Laboratory data

Q: What unit cell volume has been measured for Na2Mg(CO3)2 (R-3, hexagonal axes, Z = 3, single crystal, synchrotron single-crystal XRD)?
A: 346.1 Å³, or 10.49 Å³ per atom.

Q: What unit cell volume has been measured for TaN (P63/mmc, Z = 2, diffraction)?
A: 39.57 Å³, or 9.89 Å³ per atom.

Task: give the experimental result for AgTaO3 (trigonal, R3c, hexagonal axes, Z = 6).
Answer: unit cell volume 363 Å³, or 12.10 Å³ per atom

Q: What unit cell volume has been measured for C4H3S (P21/c, 32 atoms per cell, 173 K, diffraction)?
A: 379.1 Å³, or 11.85 Å³ per atom.

Task: give the experimental result for Pb5(VO4)3Cl (apatite, P63/m, Z = 2, powder, X-ray Guinier camera).
Answer: unit cell volume 676.1 Å³, or 16.10 Å³ per atom

Task: give the experimental result for GdH2ClO2 (P21/m, 12 atoms per cell, 293 K, diffraction).
Answer: unit cell volume 145.9 Å³, or 12.16 Å³ per atom

Task: give the experimental result for NaNO3 (R-3c, hexagonal axes, Z = 6, diffraction).
Answer: unit cell volume 380.7 Å³, or 12.69 Å³ per atom

Q: What unit cell volume has been measured for NH4NO3 (II, P-421m, 18 atoms per cell)?
A: 161.3 Å³, or 8.96 Å³ per atom.

Task: give the experimental result for Ba6Cu11F34 (P-1, Z = 1, diffraction).
Answer: unit cell volume 698.1 Å³, or 13.69 Å³ per atom

Task: give the experimental result for CsH (Pm-3m, 2 atoms per cell, powder, 100 K).
Answer: unit cell volume 55.74 Å³, or 27.87 Å³ per atom

Task: give the experimental result for Pr4Si3S12 (rhombohedral, R3c, hexagonal axes, 114 atoms per cell, hexagonal setting).
Answer: unit cell volume 2508 Å³, or 22.00 Å³ per atom

Q: What unit cell volume has been measured for Cs6Ho21S34Cl (C2/m, 124 atoms per cell, 293 K, diffraction)?
A: 3385 Å³, or 27.30 Å³ per atom.